{"formula": "In₂SbBi", "sg": "I4̄2d", "xc": "LDA", "volume [Å³ per atom]": 35.1}
{"formula": "ordered SnTe₀.₂₅S₁.₇₅", "sg": "P3m1", "case": "under biaxial strain of +3% in the (0001) plane", "xc": "LDA", "volume [Å³ per atom]": 23.2}
{"formula": "cyclotriborazane (B₃N₃H₁₂)", "xc": "r2SCAN+rVV10", "volume [Å³ per atom]": 7.8, "measured": "volume 8.30 Å³/atom (180 K, diffraction)"}
{"formula": "Al₅B₂P₅As₂", "sg": "Imm2", "xc": "r2SCAN", "volume [Å³ per atom]": 18.5}
{"formula": "CsKCaBr4", "sg": "I4mm", "xc": "r2SCAN+rVV10", "volume [Å³ per atom]": 38.5}
{"formula": "Rb₂Er₂HfTe₆", "sg": "C2/m", "xc": "r2SCAN+rVV10", "volume [Å³ per atom]": 37.4}
{"formula": "Hg₃In₄S", "sg": "R3̄m", "xc": "r2SCAN+rVV10", "volume [Å³ per atom]": 24.5}
{"formula": "IrGe₂", "sg": "Pnnm", "xc": "HSE12s", "volume [Å³ per atom]": 16.9}
{"formula": "Nd2Fe17N3", "sg": "R-3m", "xc": "r2SCAN", "volume [Å³ per atom]": 12.8}
{"formula": "Zr₂AlC", "sg": "R3m", "xc": "PET-MAD-S 1.6 (machine-learned potential)", "volume [Å³ per atom]": 17.4}
{"formula": "β-CuCNS", "sg": "R3m", "case": "under biaxial strain of -3% in the (101̄0) plane", "xc": "PBEsol", "volume [Å³ per atom]": 16.2, "measured": "unstrained CuCNS (Pbca): volume 16.53 Å³/atom (diffraction)"}
{"formula": "Co₄AsP₃SeS₃", "sg": "R3", "xc": "PET-OMat-S (machine-learned potential)", "volume [Å³ per atom]": 13.9}
{"formula": "IrCoZnGa", "sg": "F-43m", "xc": "SCAN+rVV10", "volume [Å³ per atom]": 12.3}
{"formula": "Li₂NiCr₃O₈", "sg": "R3̄m", "xc": "r2SCAN+U", "volume [Å³ per atom]": 9.8}
{"formula": "CaTaNO₂", "sg": "P4mm", "xc": "r2SCAN", "volume [Å³ per atom]": 13.4}
{"formula": "Cd3Hg2ZnSe6", "sg": "P3m1", "xc": "r2SCAN", "volume [Å³ per atom]": 28.1}
{"formula": "C₁₄H₈Cl₂FeN₅S₂", "sg": "P1̄", "xc": "r2SCAN+rVV10", "volume [Å³ per atom]": 12.8}
{"formula": "Zr₂Co₂Li", "sg": "Immm", "case": "-2% [010] uniaxial strain", "xc": "r2SCAN", "volume [Å³ per atom]": 15.5}
{"formula": "La₁₂Ni₆Au", "sg": "Im3̄", "xc": "r2SCAN", "volume [Å³ per atom]": 27.1}
{"formula": "Co₃V₂O₈", "sg": "P1̄", "xc": "HSE06", "volume [Å³ per atom]": 12.5, "measured": "Co3V2O8 (Cmce): volume 11.07 Å³/atom (diffraction)"}
{"formula": "TiMo₄Al", "sg": "C2/m", "case": "-1.5% [001] uniaxial strain", "xc": "EAM (force field)", "volume [Å³ per atom]": 16.0}
{"formula": "KCuUS₃", "sg": "Cmcm", "xc": "r2SCAN", "volume [Å³ per atom]": 24.0, "measured": "volume 23.66 Å³/atom (293 K, diffraction)"}
{"formula": "Ba₂InPb", "sg": "Amm2", "xc": "r2SCAN+rVV10", "volume [Å³ per atom]": 40.8}
{"formula": "HfAu₈", "sg": "I4/mmm", "xc": "r2SCAN", "volume [Å³ per atom]": 17.9}
{"formula": "CsMn₂SbCl₈", "sg": "R32", "xc": "r2SCAN+U+rVV10", "volume [Å³ per atom]": 28.4}
{"formula": "CaYPuO₆", "sg": "P3̄1c", "xc": "r2SCAN+U", "volume [Å³ per atom]": 14.8}
{"formula": "HfAlB₄", "sg": "Immm", "xc": "r2SCAN", "volume [Å³ per atom]": 9.4}
{"formula": "LiO₂Br", "sg": "P4₂/ncm", "case": "under biaxial strain of -1.2% in the (001) plane", "xc": "r2SCAN+D3(BJ)", "volume [Å³ per atom]": 13.7}
{"formula": "BaGe₇P₁₂", "sg": "R3̄", "case": "under biaxial strain of -2% in the (0001) plane", "xc": "MACE-MPA-0 (machine-learned potential)", "volume [Å³ per atom]": 21.1}
{"formula": "La₂Co₄AlGe₃", "sg": "P4̄m2", "xc": "r2SCAN", "volume [Å³ per atom]": 17.3}
{"formula": "In₃TiCl₆", "sg": "P2₁/c", "xc": "r2SCAN+U+rVV10", "volume [Å³ per atom]": 27.2}
{"formula": "Ti2Te3", "sg": "R-3", "xc": "r2SCAN+rVV10", "volume [Å³ per atom]": 25.1}